BN (P-6m2), at 3 GPa; GFN1-xTB (tight binding); cell volume per atom: 8.2 Å3/atom; vs lab value: BN (F-43m) at ambient pressure: volume 5.91 Å³/atom (diffraction)
niobium diphosphide (C2/m, No. 12); rev-vdW-DF2; cell volume per atom: 16.1 Å3/atom